First-principles data

Cs2SnS2 [P21/c, monoclinic] by r2SCAN+rVV10 => volume 36.9 A^3/atom
Fr2KTlCl6 [Fm-3m, cubic] by r2SCAN+rVV10 => volume 33.5 A^3/atom
Y2Co(SO4)2(TeO3)2 [P-1] by r2SCAN+U => volume 14.4 A^3/atom
C20H22CdN8O6 [P-1] by r2SCAN+rVV10 => volume 9.5 A^3/atom
K4NpF10 [I4/m, tetragonal] by r²SCAN => volume 17.6 A^3/atom
beta-TeO2 by HSE06+D3 => volume 15.0 A^3/atom [expt.: volume = 15.36 Å³/atom (diffraction)]
CdY2Ag [P4/mmm, tetragonal], -2.4% biaxial strain in the (001) plane by optB86b-vdW => volume 24.2 A^3/atom
Mg3CrN3 [Cmcm] by r²SCAN => volume 11.6 A^3/atom
Zr3Zn2 [P42/mnm, tetragonal] by r²SCAN => volume 19.6 A^3/atom
Cu3SbS3 [P213, cubic] by r2SCAN+rVV10 => volume 20.7 A^3/atom [expt.: Cu3SbS3 (I-43m): volume = 19.51 Å³/atom (diffraction)]
HoCdMnScO6 [P21, monoclinic] by r2SCAN+U => volume 11.2 A^3/atom
Mg16PdAl12 [Cm, monoclinic] by r²SCAN => volume 19.3 A^3/atom
Ta6Fe5Co [Immm] by r²SCAN => volume 14.4 A^3/atom
Cr3Fe [Cmcm, orthorhombic], -2.4% biaxial strain in the (001) plane by r²SCAN => volume 11.0 A^3/atom
Ga2AlAs3 [P3m1, trigonal] by r²SCAN => volume 22.8 A^3/atom
Co2NiSb6 [P-31m, trigonal] by r²SCAN => volume 20.8 A^3/atom